Computed values

[PBEsol+DMFT at 600 K with a fixed double counting, paramagnetic] ScFe4Al8 (No. 139), double counting: fixed, kelvin: 600: gap in the paramagnetic DMFT spectral function = 0.0 eV, DMFT mass enhancement = 2.6, DMFT-calculated electronic heat capacity coefficient per f.u. = 136.4 mJ/(mol K²), largest screened local moment along one axis from paramagnetic DMFT = 1.0 μ_B, largest instantaneous local magnetic moment along one axis from DMFT = 1.90 μ_B
[PBEsol+DMFT at 600 K with a fixed double counting, paramagnetic] KFe4Sb12 (No. 204), double counting: fixed, kelvin: 600: gap in the paramagnetic DMFT spectral function = 0.0 eV, DMFT mass enhancement = 1.8, DMFT-calculated electronic heat capacity coefficient per f.u. = 160.2 mJ/(mol K²), long-time local moment from DMFT = 0.9 μ_B, DMFT local moment μ_loc (instantaneous) = 1.83 μ_B
[PBEsol+DMFT at 1200 K with U = 6 eV and a fixed double counting, paramagnetic] Ni7O8 (No. 225), u: 6.0, double counting: fixed, kelvin: 1200: gap in the paramagnetic DMFT spectral function = 0.4 eV, largest screened local moment along one axis from paramagnetic DMFT = 1.8 μ_B, largest instantaneous local magnetic moment along one axis from DMFT = 1.82 μ_B
[PBEsol+DMFT at 600 K with a fixed double counting, paramagnetic] V3WMn8Al2Si2 (P4/mmm), double counting: fixed, kelvin: 600: gap in the paramagnetic DMFT spectral function = 0.0 eV, DMFT mass enhancement = 1.6, DMFT-calculated electronic heat capacity coefficient per f.u. = 58.4 mJ/(mol K²), largest screened local moment along one axis from paramagnetic DMFT = 0.5 μ_B, largest instantaneous local magnetic moment along one axis from DMFT = 1.94 μ_B
[PBEsol+DMFT at 600 K, paramagnetic] lanthanum vanadite (No. 166), double counting: following, kelvin: 600: gap in the paramagnetic DMFT spectral function = 0.0 eV, largest screened local moment along one axis from paramagnetic DMFT = 1.8 μ_B, largest instantaneous local magnetic moment along one axis from DMFT = 2.10 μ_B [expt.: LaVO3 (Pnma): optical gap = 1.0 eV (indirect absorption edge, approximate)]
[PBEsol+DMFT at 600 K with a fixed double counting, paramagnetic] LaMnCuGe2 (No. 119), double counting: fixed, kelvin: 600: gap in the paramagnetic DMFT spectral function = 0.0 eV, largest screened local moment along one axis from paramagnetic DMFT = 3.3 μ_B, largest instantaneous local magnetic moment along one axis from DMFT = 3.52 μ_B
[PBEsol+DMFT at 600 K with J = 1 eV and a fixed double counting, paramagnetic] TaMn (No. 221), j: 1.0, double counting: fixed, kelvin: 600: gap in the paramagnetic DMFT spectral function = 0.0 eV, DMFT mass enhancement = 1.2, DMFT-calculated electronic heat capacity coefficient per f.u. = 1.6 mJ/(mol K²), largest screened local moment along one axis from paramagnetic DMFT = 0.1 μ_B, largest instantaneous local magnetic moment along one axis from DMFT = 1.91 μ_B
[PBEsol+DMFT at 600 K, paramagnetic] Sr3MnN3 (No. 176), double counting: following, kelvin: 600: gap in the paramagnetic DMFT spectral function = 0.0 eV, DMFT mass enhancement = 3.2, DMFT-calculated electronic heat capacity coefficient per f.u. = 47.4 mJ/(mol K²), largest screened local moment along one axis from paramagnetic DMFT = 1.8 μ_B, largest instantaneous local magnetic moment along one axis from DMFT = 2.32 μ_B
[PBEsol+DMFT at 600 K with no U on the anions, paramagnetic] K2NiF5 (No. 123), double counting: following, kelvin: 600: gap in the paramagnetic DMFT spectral function = 0.0 eV, DMFT mass enhancement = 2.9, DMFT-calculated electronic heat capacity coefficient per f.u. = 9.9 mJ/(mol K²), largest screened local moment along one axis from paramagnetic DMFT = 0.8 μ_B, largest instantaneous local magnetic moment along one axis from DMFT = 1.36 μ_B
[PBEsol+DMFT at 600 K with a fixed double counting, paramagnetic] FeNiP (No. 189), double counting: fixed, kelvin: 600: gap in the paramagnetic DMFT spectral function = 0.0 eV, DMFT mass enhancement = 3.0, DMFT-calculated electronic heat capacity coefficient per f.u. = 36.7 mJ/(mol K²), largest screened local moment along one axis from paramagnetic DMFT = 1.3 μ_B, largest instantaneous local magnetic moment along one axis from DMFT = 2.07 μ_B
[PBEsol+DMFT at 600 K, paramagnetic] Tl2CoPdF6 (No. 123), double counting: following, kelvin: 600: gap in the paramagnetic DMFT spectral function = 3.0 eV, largest screened local moment along one axis from paramagnetic DMFT = 2.9 μ_B, largest instantaneous local magnetic moment along one axis from DMFT = 2.94 μ_B
[PBEsol+DMFT at 600 K with a fixed double counting, paramagnetic] K2NiAs2 (No. 63), double counting: fixed, kelvin: 600: gap in the paramagnetic DMFT spectral function = 0.6 eV, largest screened local moment along one axis from paramagnetic DMFT = 0.0 μ_B, largest instantaneous local magnetic moment along one axis from DMFT = 0.92 μ_B
[PBEsol+DMFT at 600 K with a fixed double counting, paramagnetic] YFe2GeSi (No. 107), double counting: fixed, kelvin: 600: gap in the paramagnetic DMFT spectral function = 0.0 eV, DMFT mass enhancement = 2.9, DMFT-calculated electronic heat capacity coefficient per f.u. = 48.8 mJ/(mol K²), largest screened local moment along one axis from paramagnetic DMFT = 1.4 μ_B, largest instantaneous local magnetic moment along one axis from DMFT = 2.15 μ_B
[PBEsol+DMFT at 600 K with a fixed double counting, paramagnetic] Ti5Ga3 (No. 140), double counting: fixed, kelvin: 600: gap in the paramagnetic DMFT spectral function = 0.0 eV, DMFT mass enhancement = 1.3, DMFT-calculated electronic heat capacity coefficient per f.u. = 36.7 mJ/(mol K²), largest screened local moment along one axis from paramagnetic DMFT = 0.4 μ_B, largest instantaneous local magnetic moment along one axis from DMFT = 1.67 μ_B
[PBEsol+DMFT at 600 K, paramagnetic] SrNi3O6 (No. 12), double counting: following, kelvin: 600: gap in the paramagnetic DMFT spectral function = 0.8 eV, largest screened local moment along one axis from paramagnetic DMFT = 1.8 μ_B, largest instantaneous local magnetic moment along one axis from DMFT = 1.84 μ_B
[PBEsol+DMFT at 600 K with a fixed double counting, paramagnetic] cobalt(II) telluride (No. 194), double counting: fixed, kelvin: 600: gap in the paramagnetic DMFT spectral function = 0.0 eV, DMFT mass enhancement = 2.1, DMFT-calculated electronic heat capacity coefficient per f.u. = 9.2 mJ/(mol K²), largest screened local moment along one axis from paramagnetic DMFT = 0.6 μ_B, largest instantaneous local magnetic moment along one axis from DMFT = 1.49 μ_B
[PBEsol+DMFT at 600 K, paramagnetic] Na2YCo3O8 (R-3m), double counting: following, kelvin: 600: gap in the paramagnetic DMFT spectral function = 0.0 eV, largest screened local moment along one axis from paramagnetic DMFT = 0.6 μ_B, largest instantaneous local magnetic moment along one axis from DMFT = 1.41 μ_B
[PBEsol+DMFT at 600 K with a fixed double counting, paramagnetic] Fe7Ge (No. 229), double counting: fixed, kelvin: 600: gap in the paramagnetic DMFT spectral function = 0.0 eV, largest screened local moment along one axis from paramagnetic DMFT = 2.3 μ_B, largest instantaneous local magnetic moment along one axis from DMFT = 2.59 μ_B
[PBEsol+DMFT at 600 K, paramagnetic] Cr3OsO8 (Pmmm), double counting: following, kelvin: 600: gap in the paramagnetic DMFT spectral function = 0.0 eV, largest screened local moment along one axis from paramagnetic DMFT = 2.8 μ_B, largest instantaneous local magnetic moment along one axis from DMFT = 3.05 μ_B
[PBEsol+DMFT at 600 K, paramagnetic] Li2FeO3 (No. 9), double counting: following, kelvin: 600: gap in the paramagnetic DMFT spectral function = 0.9 eV, largest instantaneous local magnetic moment along one axis from DMFT = 3.92 μ_B
[PBEsol+DMFT at 600 K with a fixed double counting, paramagnetic] YFe4Pd2 (No. 136), double counting: fixed, kelvin: 600: gap in the paramagnetic DMFT spectral function = 0.0 eV, largest screened local moment along one axis from paramagnetic DMFT = 2.4 μ_B, largest instantaneous local magnetic moment along one axis from DMFT = 2.68 μ_B
[PBEsol+DMFT at 600 K with U = 12 eV, paramagnetic] lithium nickel oxide (No. 14), u: 12.0, double counting: following, kelvin: 600: gap in the paramagnetic DMFT spectral function = 0.0 eV, largest screened local moment along one axis from paramagnetic DMFT = 1.0 μ_B, largest instantaneous local magnetic moment along one axis from DMFT = 1.39 μ_B [expt.: LiNiO2 (R-3m): band gap = 0.4 eV (powder)]
[PBEsol+DMFT at 600 K, paramagnetic] RuNbO4 (No. 109), double counting: following, kelvin: 600: gap in the paramagnetic DMFT spectral function = 0.0 eV, largest screened local moment along one axis from paramagnetic DMFT = 0.7 μ_B, largest instantaneous local magnetic moment along one axis from DMFT = 1.45 μ_B
[PBEsol+DMFT at 600 K with a fixed double counting, paramagnetic] Ti3Co2Ni4Sn3 (No. 164), double counting: fixed, kelvin: 600: gap in the paramagnetic DMFT spectral function = 0.0 eV, DMFT mass enhancement = 1.5, DMFT-calculated electronic heat capacity coefficient per f.u. = 34.1 mJ/(mol K²), largest screened local moment along one axis from paramagnetic DMFT = 0.5 μ_B, largest instantaneous local magnetic moment along one axis from DMFT = 1.64 μ_B